First-principles data

[r2SCAN] Hf3Si2 (space group P4/mbm), (201)-oriented surface, Si termination above Hf: work function Φ = 4.21 eV
[r2SCAN] Ca2GeO4 (calcium orthogermanate) (space group P21/c): formation energy per atom = -2.76 eV/atom
[r2SCAN] HfZrO4 (HZO) (space group P21): largest linear electro-optic coefficient = 7.80 pm/V, (n³r)_max = 81.3 pm/V, largest n³r divided by the dielectric constant along the field = 3.30 pm/V
[r2SCAN+U+rVV10] NiTeF2 (space group R-3m): n(Ni 3d) per atom summed over filled states = 8.1, Ni 3d-band center vs. EF (occupied states) = -5.21 eV, n(Te 5s) per atom summed over filled states = 1.9, Te 5s-band center vs. EF (occupied states) = -11.01 eV, n(Te 5p) per atom summed over filled states = 3.9, Te 5p-band center vs. EF (occupied states) = -2.52 eV
[r2SCAN] AcGe3 (space group P63/mmc), (10-10)-oriented surface: work function Φ = 2.55 eV
[rev-vdW-DF2] GeScSbTe4 (space group Cm): formation energy per atom = -0.48 eV/atom
[r2SCAN+rVV10] interface between Li(110) and Sr-terminated orthorhombic perovskite-type SrZrO3(101) (remark: this method failed a lab check: a work of adhesion's change between two substrates): work of separation = 0.950 J m-2, work of adhesion (lesser of the work of separation and twice the metal surface energy) = 0.951 J m-2, equilibrium contact angle = 42.7 degrees
[r2SCAN] Ba7Sr5W4N16 (space group P21): valence-band hole effective mass at an angle of 5° to the reciprocal axis a* = 4.0 m_0, hole effective mass at 5° from the c axis = 9.8 m_0, hole effective mass along b = 12 m_0
[HSE06] wolframite-type GaTaO4 (space group P2/c), -2% biaxial strain in the (010) plane: computed band gap = 5.27 eV; vs measured: unstrained GaTaO4 (P2/c): band gap = 4.61 eV (powder, diffuse reflectance)
[r2SCAN with HSE06 band edges] crystalline Al/amorphous HfO2 interface, with 2 interfacial O atoms per nm² (remark: a learned potential made the glass; doubtful): p-type Schottky barrier = 4.293 eV
[r2SCAN+U] CuMn2Fe3(PO4)6 (space group P1): 300 K effective density of valence-band states NV = 2.1e+20 per cm³, spacing between the uppermost valence band and the next one of like spin = 0.07 eV, splitting between the highest spin-up and highest spin-down valence states = 0.20 eV
[PBEsol] B19 VPt, pressure: 5 GPa: average volume per atom = 13.6 A^3/atom; vs measured: VPt (P4/mmm) at ambient pressure: volume = 14.08 Å³/atom (diffraction)